First-principles data

* V2AuN [R-3m]: DFT-r2SCAN 3d orbital population per V atom (occupied states) 3.7, V 3d-band center vs. EF (occupied states) -2.52 eV, 5d orbital population per Au atom (occupied states) 9.6, Au 5d-band center vs. EF (occupied states) -4.81 eV, 2p orbital population per N atom (occupied states) 4.1, N 2p-band center vs. EF (occupied states) -6.52 eV
* a-Fe₀.₅₂Co₀.₁₈B₀.₀₈P₀.₂₂: DFT-r2SCAN (remark: a learned potential made the glass; this method failed its lab check) κph at 300 K 0.79 W m-1 K-1
* GeV₄Te₄S₄ [F-43m, no. 216]: DFT-r2SCAN formation energy relative to the convex hull 68 meV atom⁻¹, cohesive energy per atom 4.11 eV atom⁻¹, ρ 4.86 g/cm³, formation energy per atom including spin-orbit coupling -0.767 eV atom⁻¹
* Rb₂Mg₅Sb₄ [Cmcm, no. 63]: r2SCAN+rVV10 4p orbital population per Rb atom (occupied states) 6.0, Rb 4p-band center vs. VBM (occupied states) -11.74 eV, 5s orbital population per Sb atom (occupied states) 1.8, Sb 5s-band center vs. VBM (occupied states) -8.62 eV, 5p orbital population per Sb atom (occupied states) 4.9, Sb 5p-band center vs. VBM (occupied states) -1.63 eV
* CdTe₀.₄₃₇₅S₀.₅₆₂₅–Cd₀.₅Zn₀.₅Se heterointerface, coherently strained to (001)-oriented ZnTe: HSE06 + SOC band offset CBM(Zn₀.₅Cd₀.₅Se) − CBM(CdS₀.₅₆₂₅Te₀.₄₃₇₅) 0.0220 eV, band offset VBM(CdS₀.₅₆₂₅Te₀.₄₃₇₅) − VBM(Zn₀.₅Cd₀.₅Se) 0.243 eV, computed band gap of CdTe0.4375S0.5625 1.29 eV, computed band gap of Cd0.5Zn0.5Se 1.56 eV
* monoclinic B₂S₃ [P2₁/c, no. 14]: r2SCAN+rVV10 formation enthalpy -0.48 eV atom⁻¹; vs lab value: formation enthalpy -60.4 kcal/mol, or -0.524 eV/atom (298.15 K, crystalline)
* WTi₂Se₆ [P-31m, no. 162]: DFT (LDA) net magnetization 0.00 μB/atom
* CoNi₈Ir₂ [C2/m, no. 12]: DFT-r2SCAN net magnetization 0.83 μB/atom
* α-Bi₂Mo₃O₁₂(010) surface, top layer O, then 5 O, from the bulk band edges: DFT-HSE06 surface ionization potential 8.12 eV
* chalcopyrite AgInS2 [I-42d]: DD-r2SCANH with spin-orbit coupling computed bandgap 1.74 eV; vs lab value: band gap 1.9 eV (chalcopyrite, 298 K, low-temperature form)
* ZnInBi [F-43m, no. 216]: r2SCAN+rVV10 closest Zn–Bi contact distance 2.94 Å, closest Zn–In contact distance 2.94 Å
* La₃Pt₄Zn₄ [Immm, no. 71]: DFT-r2SCAN coefficient of thermal expansion (CTE) in the a direction at 300 K 13.4 ppm/K, coefficient of linear thermal expansion (CLTE) parallel to b at 300 K 15.7 ppm/K, axial thermal expansivity αc at 300 K 10.0 ppm/K
* CaAgBi [P6₃/mmc, no. 194], conduction electrons: r2SCAN + SOC (remark: The undoped crystal's own electrons and holes change the coefficient by 10 μV/K or more up to 10²⁰ per cm³ at 300 K, up to 10²¹ at 600 K and up to 10²¹ at 900 K, and the second set's often at heavier doping and lower temperature too. Those values hang on the overlap, and on giving electrons and holes the same relaxation time. r2SCAN can close a real gap. HSE06 gives these bands no gap) maximum S²σ/τ at 300 K 9.9 ×10¹⁰ W/(m K² s), maximum S²σ/τ at 600 K 32 ×10¹⁰ W/(m K² s), maximum S²σ/τ at 900 K 61 ×10¹⁰ W/(m K² s)
* SbSeS₅ [P1, no. 1]: r2SCAN+rVV10 volume per atom 28.3 A^3/atom
* Cu₂(HF)₂(HF₂)F₂ [C2/c, no. 15]: DFT-r2SCAN on-site magnetic moment m_Cu 0.43 μ_B
* BaGd₂Sc₂O₇ [P4₂/mnm, no. 136]: DFT-r2SCAN root-mean-square displacement of barium along the c axis at 298 K 0.078 Å, rms displacement of Ba perpendicular to c at 298 K 0.084 Å, root-mean-square displacement of gadolinium along the c axis at 298 K 0.062 Å, rms displacement of Gd perpendicular to c at 298 K 0.068 Å, root-mean-square displacement of scandium along the c axis at 298 K 0.070 Å, rms displacement of Sc perpendicular to c at 298 K 0.057 Å
* MgAs₂O₆ [P-31m, no. 162]: DFT-r2SCAN pressure coefficient of the band gap dE_g/dP 44.9 meV/GPa, computed derivative of the band gap with respect to ln V -6.28 eV, computed volume deformation potential of the minimum direct band gap -5.37 eV, bulk modulus −V(∂P/∂V) 140 GPa
* two-layer CrO₂F₂: r2SCAN+rVV10 (remark: this method failed a lab check: normal stiffness) interlayer normal stiffness 53.9 GPa/nm
* CaAl₂Se₄ [Cccm, no. 66], at 300 K: r2SCAN+rVV10 a-axis phonon thermal conductivity κph 3.9 W m-1 K-1, lattice thermal conductivity along the b axis 1.5 W m-1 K-1, κph ∥ c 1.6 W m-1 K-1
* Sc₂ZrNi₉ [R-3m, no. 166]: DFT-r2SCAN formation enthalpy -0.41 eV atom⁻¹
* zircon-type HfSiO₄, pair made of a P dopant on a Si site and an Y dopant on a Hf site (P_Si–Y_Hf): DFT-HSE06 trap level Et − Ev (+1/0) 0.01 eV, donor ionization energy (+1/0) 7.23 eV, trap level Et − Ev (0/−2) 5.97 eV, trap depth Ec − Et (0/−2) 1.27 eV
* FeRhIr [P3m1]: r2SCAN + SOC m_orb(Fe) for M ∥ c 0.073 μ_B
* ordered Sn₀.₇₅Ge₀.₂₅O₂ [Immm, no. 71], Sb dopant on a Ge site (Sb_Ge), in the growth that favours it most: r2SCAN with HSE06 band edges (remark: further charges may be stable; Its formation energy is below zero at every Fermi level, so either the crystal takes up this defect in bulk, or a competing phase that would limit it isn't listed) formation energy with the Fermi level at midgap -1.60 eV
* Sc₃CuO₆ [P-1, no. 2]: DFT-PBEsol shear modulus (VRH average) 81.36 GPa, VRH-averaged elastic modulus E 212.4 GPa, ν (Hill average) 0.305, polycrystalline longitudinal sound velocity 7.955 km s⁻¹, aggregate shear-wave velocity VS 4.213 km s⁻¹
* ordered In₀.₅Al₀.₅S [C2/c, no. 15]: DFT-r2SCAN (remark: without LO-TO splitting) highest Γ-point phonon frequency 507 cm^-1
* NbFeNiSi2 [I-4m2], on the lattice of ZrFeNiSi2: optPBE-vdW mean density of states in a window of roughly ±0.2 eV centred on EF 0.698 states/eV per atom
* RbGeVI₆ [P312, no. 149]: r2SCAN+U+rVV10 electron effective mass m* 10.00 m_0
* Ti₅Ni₃(110) surface [P4/mmm, no. 123], 4.2 Å film: DFT-r2SCAN electron work function 3.92 eV
* tetragonal BaMoO₄(101) deposited on rhombohedral GeSb₂Te₄(0001): r2SCAN+rVV10 work of separation 0.279 J/m², shortest interatomic distance across the interface 3.22 Å, dipole potential step across the interface -0.392 eV
* CBrN [I4mm]: SevenNet-0+D3(BJ) (machine-learned potential) (remark: without LO-TO splitting) highest Γ-point phonon frequency 2238 cm^-1; vs lab value: CBrN (Pmmn): highest zone-centre phonon 2190 cm⁻¹ (polycrystal, 78 K, Raman)
* Ba₂Np₂O₇ [Imma, no. 74]: DFT-r2SCAN spin contribution to the total magnetic moment with SOC 3.76 μB per formula unit
* CoNi2Pd [P4/mmm]: DFT-r2SCAN mean density of states in a window of roughly ±0.2 eV centred on EF 0.907 states/eV per atom, average Fermi velocity 3.691 10⁵ m/s, degree of spin polarisation around EF -66.59 %, maximum local spin moment 2.052 μ_B